When Pa2LiKSe5 (I4/mcm) is calculated with r2SCAN+rVV10, the volume is 25.2 Å³ per atom.

When Be2Li3NaTe4 (Cm) is calculated with r2SCAN+rVV10, the volume is 22.8 Å³ per atom.

When SmK3Sb2 (Cmce) (non-spin-polarized) is calculated with r2SCAN+rVV10, the volume is 41.4 Å³ per atom.

We ran MS2 on SnGe4Si (P3m1) and found that its volume is 24.2 Å³ per atom.

When Cu3N (Pm-3m) (+0.8% biaxial strain in the (110) plane) is calculated with PBEsol, the volume is 13.4 Å³ per atom. As measured, unstrained Cu3N (Pm-3m) has a volume of 13.87 Å³/atom (diffraction).

When α-MoB (under 2 GPa) is calculated with HSE06, the volume is 10.1 Å³ per atom. When MoB (I41/amd) at ambient pressure is measured, the volume is 10.23 Å³/atom (diffraction).

We ran r2SCAN on KMnC3N3 (P21/c) and found that its volume is 15.7 Å³ per atom. In the lab, it shows a volume of 16.45 Å³/atom (293 K, diffraction).

When RuAu2O6 (I4/mmm) is calculated with r2SCAN, the volume is 12.9 Å³ per atom.

We ran r2SCAN on BiPd12Mn3 (P4/mmm) and found that its volume is 15.4 Å³ per atom.

When ZnAu2O4 (I41/amd) is calculated with r2SCAN+U, the volume is 14.2 Å³ per atom.

We ran r2SCAN on Ir2RhB2 (P21/m) and found that its volume is 11.4 Å³ per atom.

When TaNi4Ga (F-43m) is calculated with BEEF-vdW, the volume is 12.6 Å³ per atom.